According to r2SCAN, Ti3Sb [I4/mcm] has a theoretical electronic band gap of 0.00 eV. In experiments on Ti3Sb (Pm-3n), the band gap is 0 eV (a metal, no gap).
According to r2SCAN, monoclinic LaFeGa [C2/m] has a logarithmic volume derivative of the magnetic moment of 0.99 and a K of 52.9 GPa.
At the rSCAN level, Y3Sc3Zn2N2 [R-3m] (1 + 1 superlattice) shows a DOS within ~0.4 eV of E_F of 0.729 states/eV per atom.
According to r²SCAN+rVV10 with HSE06 band edges, F-43m InAs(110) on Fd-3m CoCr2O4(110) has a valence band discontinuity ΔE_v (positive if higher in the film) of 1.50 eV and a conduction band discontinuity ΔE_c (positive if higher in the film) of -2.06 eV.
According to LDA, hexagonal HfTiAsP [P6̄m2] has a DOS within ~0.2 eV of E_F of 0.318 states/eV per atom.
At the r2SCAN level, rhombohedral Sr₂Re₆S₁₁ [R3̄c] (at T = 300 K) shows a phononic part of the thermal conductivity for heat flow along the crystallographic a axis of 1.6 W m-1 K-1, a lattice contribution to the b-axis thermal conductivity of 1.6 W m-1 K-1 and a lattice thermal conductivity κ_l in the c direction of 2.8 W m-1 K-1.
At the HSE06 level, MgCN2 [R-3m] shows a theoretical minimum direct band gap of 5.87 eV, a density of 2.45 g/cc and an energy above the convex hull of competing phases of -267 meV atom⁻¹.
According to r²SCAN with HSE06 band edges, V_{S} in tetragonal AgGaSiS₄ [I4̄] (defect formation energy minimized over growth conditions) has an E_form at the VBM (q = +2) of -0.17 eV, an E_form at the VBM (q = 0) of 1.58 eV, an E_form at the VBM (q = -1) of 3.78 eV and an E_form at the VBM (q = -2) of 6.63 eV.
At the r²SCAN+rVV10 level, rhombohedral ordered Hg₀.₂₅Cd₀.₇₅Br₂ [R3̄m] shows an average Hg Bader charge of 0.77 e, an average Cd Bader charge of 1.08 e and an average Br Bader charge of -0.50 e.
According to r2SCAN, orthorhombic CsTa₂WTe₂S₄ [Amm2] has a bulk modulus K of 33 GPa.
At the r2SCAN level, Tm(HCO2)3 [R3m] shows a static dielectric constant of 7.5.
According to r²SCAN+rVV10, rhombohedral CrSeS [R3m] has a site-resolved magnetic moment (Cr) of 2.48 μB, a site-resolved magnetic moment (Se) of -0.24 μB and a site-resolved magnetic moment (S) of -0.18 μB.
According to r2SCAN, Bi6O8F [R-3] has an average volume per atom of 17.0 Å³/atom.
According to r2SCAN, tetragonal HfTiNbAu [P4mm] has a wavelength of the dip in reflectivity of 400 nm and a reflectance at the local minimum of the reflection spectrum of 47 %.
At the MACE-MPA-0 (machine-learned potential) level, tetragonal AuAg₃ [I4/mmm] (ε_biax = -2% in the (001) plane) (remark: without LO-TO splitting) shows an ω_max(Γ) of 144 cm⁻¹.
According to HSE06, monoclinic Li₄PdSbO₆ [C2] has a largest absolute integrated magnetization in any Pd atomic sphere of 0.57 μB and a largest absolute integrated magnetization in any O atomic sphere of 0.10 μB.
At the r²SCAN+rVV10 level, P-6m2 TaN(10-10) on Amm2 BaTiO3(100) (remark: this method failed a lab check: work of separation) shows a work of separation W_sep of 2.03 J/m².
According to r2SCAN, tetragonal TiRhIr₂ [P4/mmm] has a D(E_F) with spin-orbit interaction of 0.68 per eV per atom and an atomisation energy per atom including spin-orbit effects of 6.42 eV per atom.
At the r²SCAN+rVV10 level, a self-trapped electron in monoclinic InAsSe₃ [C2/m] (remark: no self-trapped carrier was found) shows a polaron binding energy of 0.00 eV.
According to r2SCAN, tetragonal FeCo₇ [P4/mmm] has an interband part of Im ε(ω) at a photon energy of 3 eV of 16 and an interband part of Im ε(ω) at a photon energy of 5 eV of 4.3.
According to r²SCAN+rVV10, PbSiH2F8 [C2/m] has a CBM effective mass of 1.90 m_0.
At the r2SCAN level, tetragonal Ti₂TaRh [P4/mmm] shows a partial DOS of Ti 3d states at E_F per eV and Ti atom of 0.91, a partial DOS of Ta 5d states at E_F per eV and Ta atom of 0.68 and a partial DOS of Rh 4d states at E_F per eV and Rh atom of 0.41.
According to r2SCAN, AgIn5S8 [F-43m] has a bulk modulus K of 73 GPa.
According to r²SCAN+U, Fe2(SeO4)3 [R-3] has an electron effective mass in the ab plane of 12 m_0.
At the r²SCAN, from the Fermi surface level, Ta16B15 [C2] shows an average unscreened plasma frequency of 2.49 eV.
At the r²SCAN+U level, Rb2Sr2NpO6 [C2/m] shows a site-resolved magnetic moment (Np) of 1.07 μB.
According to PBEsol+DMFT, D019 Co3Mo [P63/mmc] has a highest long-lived on-site d-electron moment in the paramagnetic (PM) phase of 0.242 μB, a largest instantaneous d-electron local moment of 1.764 μB and a m*/m_band of 1.521.
At the PBEsol level, orthorhombic Tb₄GaSbS₉ [Aea2] shows a formation enthalpy of -1.61 eV per atom.
At the PBEsol level, cubic hafnium [Im3̄m] shows an average volume per atom of 21.2 Å³/atom. Experimentally, Hf (P63/mmc) has a volume of 22.35 Å³/atom (diffraction).
According to r²SCAN + spin-orbit coupling, holes in monoclinic La₄N₂Te₂Se [C2/m] (remark: The undoped crystal's own electrons and holes change the coefficient by 10 μV/K or more up to 10¹⁸ per cm³ at 900 K, and the second set's often at heavier doping and lower temperature too. Those values hang on the gap, and on giving electrons and holes the same relaxation time. r2SCAN usually makes a gap too narrow. HSE06 gives these bands a gap of 1.21 eV) has a peak relaxation-time-normalized power factor at room temperature with S at least 100 μV K⁻¹ in absolute value of 5.3 ×10¹⁰ W/(m K² s).
At the r2SCAN level, SrPdF4 [I4/mcm] shows a maximum phonon wavenumber of 564 cm⁻¹, a highest zone-center longitudinal optical phonon frequency of 561 cm⁻¹, an average phonon frequency ⟨ω⟩ of 246 cm⁻¹, a Debye temperature θ_D from the average phonon frequency of 472 K, a maximum phonon gap of 84 cm⁻¹ and a ZPVE of 45.8 meV atom⁻¹.
According to r²SCAN-L, tetragonal Sr₂FeO₂Cl₂ [I4/mmm] has a magnetic moment of 0.52 μ_B/atom.